Computed values

Formula	Space group	System	Theory	Remark	Result	expt.
Ba<sub>6</sub>TiO<sub>8</sub>	Fm-3m	-	rigid-ion Morse (force field)	-	isotropic shear modulus μ (Hill approximation) 34.38 GPa; modulus of elasticity (Hill average) 86.58 GPa; C11 121.7 GPa; C12 28.98 GPa; C44 28.12 GPa; Poisson's ratio from the Hill-averaged bulk and shear moduli 0.259	-
Ce<sub>2</sub>N<sub>2</sub>Te	I4/mmm	-	r2SCAN shifted to the HSE06 gap+SOC	-	ordinary index n<sub>o</sub> at 589 nm (E ⊥ c) 4.06; refractive index for 589 nm light polarised parallel to the c-axis 4.09	-
Er2(SeO3)3	P-1	at 600 K	r²SCAN	-	phononic part of the thermal conductivity 1.2 W/mK; k<sub>L</sub> (no isotope scattering) 1.2 W/mK; lattice thermal conductivity κ<sub>L</sub> for 100 nm grains 1.1 W/mK; thermal diffusivity of the lattice 0.46 mm²/s; constant-volume heat capacity 2.56 MJ/(m³ K); heat-capacity-weighted anharmonic linewidth (% of frequency) 8.0	-
Rb<sub>2</sub>SnTeS<sub>2</sub>	C2/m	-	r2SCAN+rVV10	-	mean atomic volume 35.4 Å³/atom	-
BiSn<sub>4</sub>Te<sub>2</sub>Se	P2/m	-	r2SCAN+rVV10	-	DOS-weighted average of E − E<sub>F</sub> over occupied Se 4p states -3.18 eV	-
Ag2As3	C2/m	-	r2SCAN+SOC	The undoped crystal's own electrons and holes change the coefficient by 10 μV/K or more up to 10¹⁹ per cm³ at 600 K and up to 10²⁰ at 900 K, and the second set's often at heavier doping and lower temperature too. Those values, of which some even have their sign reversed, hang on the gap, and on giving electrons and holes the same relaxation time. r2SCAN usually makes a gap too narrow. HSE06 gives these bands a gap of 0.75 eV	relaxation-time-normalized conductivity at room temperature (undoped, third-highest principal value) 0.00060 ×10¹⁸ per Ω m s; relaxation-time-normalized conductivity at 600 K (undoped, third-highest principal value) 0.10 ×10¹⁸ per Ω m s; relaxation-time-normalized conductivity at 900 K (undoped, third-highest principal value) 0.77 ×10¹⁸ per Ω m s	-
CrPS4	C2/m	-	r2SCAN+rVV10	-	C<sub>11</sub> 125 GPa; C<sub>12</sub> 35.2 GPa; C<sub>13</sub> 12.7 GPa; C<sub>22</sub> 81.9 GPa; C<sub>23</sub> 11.4 GPa; C<sub>33</sub> 29.7 GPa	-
MgCdZn<sub>2</sub>S<sub>4</sub>	P-42m	-	PBEsol	-	bulk elastic modulus 68 GPa	-
Ba<sub>3</sub>Ta<sub>2</sub>Se<sub>9</sub>	P2<sub>1</sub>/c	-	vdW-DF3-opt2	-	calculated E<sub>g</sub> (direct) 1.14 eV	band gap 1.6 eV (monoclinic Ba3TM2Se9 type, powder, 298 K, UV-vis diffuse reflectance)
Ca3In2Sb4	Pnnm	-	HSE06	-	calculated band-gap energy 0.42 eV	-
a-TiO<sub>2</sub>-Nb<sub>2</sub>O<sub>5</sub>-Ta<sub>2</sub>O<sub>5</sub>-Bi<sub>2</sub>O<sub>3</sub> (molar ratio 46.2:20:18.5:15.4)	-	-	r2SCAN+rVV10	a learned potential made the glass; this method failed its lab check; its conductivities tend to be low	Allen–Feldman thermal conductivity κ<sub>AF</sub> at T = 100 K 0.350 W/mK; Allen–Feldman thermal conductivity κ<sub>AF</sub> at T = 150 K 0.484 W/mK; Allen–Feldman thermal conductivity κ<sub>AF</sub> at T = 200 K 0.582 W/mK; Allen–Feldman thermal conductivity κ<sub>AF</sub> at T = 250 K 0.654 W/mK; Allen–Feldman thermal conductivity κ<sub>AF</sub> at T = 400 K 0.775 W/mK; Allen–Feldman thermal conductivity κ<sub>AF</sub> at T = 500 K 0.815 W/mK	-
CH<sub>3</sub>LaO<sub>7</sub>S	P4<sub>3</sub>	-	r2SCAN+rVV10	-	first-neighbor distance r(H–O) 0.97 Å; first-neighbor distance r(H–C) 1.10 Å; first-neighbor distance r(C–O) 1.25 Å; first-neighbor distance r(S–O) 1.47 Å; first-neighbor distance r(La–O) 2.42 Å	-